DD-r²SCANH with spin-orbit coupling run on trigonal NaLiZnS₂ in #156 finished: computed band gap = 3.93 eV; vs observed: NaLiZnS2 (alloy, P-3m1): band gap = 3.41 eV (UV-Vis transmission)
r²SCAN run on monoclinic RbTlO(CO₃) in #6 finished: computed band gap = 1.15 eV
r²SCAN run on hexagonal KIn₂ in #191 finished: computed band gap = 0.00 eV
GGA-PBEsol run on cubic Ag in #225, ε_biax = +1.5% in the (001) plane finished: computed band gap = 0.00 eV; vs observed: unstrained Ag (Fm-3m): band gap = 0 eV (a metal, no gap)